Q: What does r2SCAN with HSE06 band edges give for Mn_Ca in orthorhombic ordered Ba0.5Ca0.5O (Pnma, #62)?
A: The zero phonon line (hole capture at charge 0) is 2.31 eV.

Q: What does HSE06 with r2SCAN's spin-orbit shift give for a BiTeCl/SnS2 van der Waals heterostructure?
A: The calculated lower sheet's gap is 2.46 eV.

Task: estimate the r2SCAN meta-GGA result for the (11-23) rhombohedral Mg3MnNi8 surface (R3m, #160).
Answer: surface energy 1.95 J/m2

Q: What does r2SCAN meta-GGA give for tetragonal ordered Si0.125Ge0.875 (P-4m2, #115)?
A: The lowest optical phonon at the zone centre (negative if imaginary) is 74.64 cm⁻¹.

Task: estimate the DFT (PBEsol) result for rhombohedral NiPtF6 (R-3, #148) (-1.5% (10-10) biaxial strain).
Answer: volume 11.7 Å³/atom
Experimentally, unstrained NiPtF6 (R-3) has a volume of 12.00 Å³/atom (diffraction).

Q: What does r2SCAN meta-GGA give for monoclinic Ca2Ir2InGa3 (Cm, #8)?
A: The unscreened plasma energy of free electrons is 4.69 eV, the least unscreened plasma energy over polarisations is 2.87 eV, the lowest plasmon is 13.70 eV, the plasmonic quality −ε1/ε2 at 633 nm is 0.48, the sunlight absorbed by an opaque piece is 41 % and the daylight through a 10 nm film is 36 %.

Task: estimate the r2SCAN meta-GGA result for monoclinic KLaPdO3 (C2/m, #12).
Answer: mean electron mass 0.50 m_e

Task: estimate the r2SCAN meta-GGA result for TiCo5Ga2 (I4/mmm).
Answer: unscreened plasma energy of free electrons 4.23 eV, least unscreened plasma energy over polarisations 2.75 eV, lowest plasmon 16.31 eV, sunlight absorbed by an opaque piece 43 %, daylight through a 10 nm film 19 % and width of hyperbolic range 0.00 eV

Task: estimate the perturbation theory (r2SCAN) result for monoclinic YZrO3 (C2, #5).
Answer: electronic permittivity, as AMSET was given it 6.7

Q: What does DD-RSH-CAM give for Mg_Sc in wolframite-type ScTaO4?
A: The emission width at 300 K (electron capture at charge 0) is 0.81 eV.

Q: What does r2SCAN meta-GGA give for trigonal BiInIrO6 (P-31c, #163) (at a temperature of 600 K)?
A: The lattice thermal conductivity is 1.2 W/(m K), the isotopically pure lattice thermal conductivity is 1.2 W/(m K), the lattice thermal conductivity in 100 nm grains is 1.1 W/(m K), the lattice thermal diffusivity is 0.40 mm²/s, the isochoric heat capacity is 2.90 MJ/(m³ K) and the heat capacity weighted anharmonic linewidth percent of frequency is 7.6.

Task: estimate the r2SCAN meta-GGA result for monoclinic GdY3S6 (P21/m, #11).
Answer: mean spins with what they induce (Gd) 7 μB